DFT results

Within r2SCAN+U, tetragonal TiV2O6 (I4/mmm, tetragonal) (remark: the magnetic order is undecided) is found to have a largest atomic moment of 0.93 μB, a magnetisation of 0.29 T and a lead of parallel spins over the best other order of 1 meV per magnetic atom.

Within r2SCAN+U, tetragonal Li2FeO2 (P42/nmc, tetragonal) is found to have a largest atomic moment of 3.31 μB, a magnetisation of 0.00 T and a lead of parallel spins over the best other order of -38 meV per magnetic atom.

monoclinic Bi2CoMnO6 (C2/c, monoclinic) was studied in r2SCAN+U, where its largest atomic moment equals 2.75 μB, its magnetisation equals 0.59 T and its lead of parallel spins over the best other order equals 7 meV per magnetic atom.

Within r2SCAN+U, orthorhombic Ti2O3 (Pbcn, orthorhombic) is found to have a largest atomic moment of 0.68 μB, a magnetisation of 0.00 T and a lead of parallel spins over the best other order of -19 meV per magnetic atom.

cubic W2Co21B6 (Fm-3m, cubic) was studied in DFT-r2SCAN, where its largest atomic moment equals 2.12 μB, its magnetisation equals 1.02 T, its size of the spin polarisation at Fermi level equals 43 % and its lead of parallel spins over the best other order equals 19 meV per magnetic atom.

Fe3Al (Fm-3m) was studied in DFT-r2SCAN, where its largest atomic moment equals 2.64 μB, its magnetisation equals 1.79 T, its size of the spin polarisation at Fermi level equals 71 % and its lead of parallel spins over the best other order equals 121 meV per magnetic atom. Measurements on it find an ordered moment of 2.14 μB (for Fe, Fe I site) and a saturation magnetisation of 1.4 T.

triclinic SrCoMoN3 (P-1, triclinic) was studied in r2SCAN+rVV10, where its largest atomic moment equals 1.96 μB, its magnetisation equals 0.00 T and its lead of parallel spins over the best other order equals -88 meV per magnetic atom.

trigonal GdScTeO6 (P321, trigonal) was studied in DFT-r2SCAN (remark: the magnetic order is undecided), where its largest atomic moment equals 6.85 μB, its magnetisation equals 0.70 T and its lead of parallel spins over the best other order equals 0.0 meV per magnetic atom.

Within r2SCAN0, ScNb2O6 (P21/c) is found to have a largest atomic moment of 0.41 μB and a magnetisation of 0.11 T.

Within r2SCAN+U, orthorhombic Cu4Cd4MnFe3Sn4O20 (Pmm2, orthorhombic) is found to have a largest atomic moment of 3.83 μB, a magnetisation of 0.00 T and a lead of parallel spins over the best other order of -182 meV per magnetic atom.

cubic Co6IrPd (Fm-3m, cubic) was studied in DFT-r2SCAN, where its largest atomic moment equals 2.12 μB, its magnetisation equals 1.59 T, its size of the spin polarisation at Fermi level equals 57 % and its lead of parallel spins over the best other order equals 148 meV per magnetic atom.

triclinic Li2CuW2O8 (P-1, triclinic) was studied in r2SCAN+U, where its largest atomic moment equals 0.69 μB, its magnetisation equals 0.00 T and its lead of parallel spins over the best other order equals -2 meV per magnetic atom. In experiments on it, the ordered moment is 0.65 μB (for Cu, 1.5 K, neutron powder diffraction).

triclinic Zn3Ni36RhO40 (P-1, triclinic) was studied in DFT-HSE06 (remark: the magnetic order is undecided), where its largest atomic moment equals 1.69 μB, its magnetisation equals 0.11 T and its lead of parallel spins over the best other order equals -96 meV per magnetic atom.

tetragonal MnFe2O4 (P4122, tetragonal) was studied in r2SCAN+U, where its largest atomic moment equals 4.12 μB, its magnetisation equals 0.76 T and its lead of parallel spins over the best other order equals -269.3 meV per magnetic atom. Experimentally, MnFe2O4 (Fd-3m) has a saturation magnetisation of 0.52 T (298 K). Experimentally, MnFe2O4 (spinel, Fd-3m) has an ordered moment of 4.6 μB (for Mn, 4.2 K, tetrahedral A-site average, about 81% Mn, rest Fe, neutron diffraction).

monoclinic Na2SnOsO6 (P21/c, monoclinic) was studied in r2SCANh, where its largest atomic moment equals 0.90 μB, its magnetisation equals 0.21 T and its lead of parallel spins over the best other order equals 11 meV per magnetic atom.

Within DFT-r2SCAN, RhPd7 (Fm-3m) is found to have a largest atomic moment of 1.27 μB, a magnetisation of 0.42 T and a size of the spin polarisation at Fermi level of 62 %.